First-principles data

Within a Pourbaix diagram (r2SCAN, with tabulated energies of ions and oxides), La2Pd5Ge2 (P4/mmm) (pH: 7) is found to have an aqueous decomposition free energy ΔG_pbx at 1.23 V and pH 7 of 3.08 eV per atom, a fraction of non-O, non-H atoms dissolved or released as gas at pH 7 and 1.23 V of 44 % and a volume ratio of oxygen-containing solid products to the parent phase at pH 7 and 1.23 V of 0.7.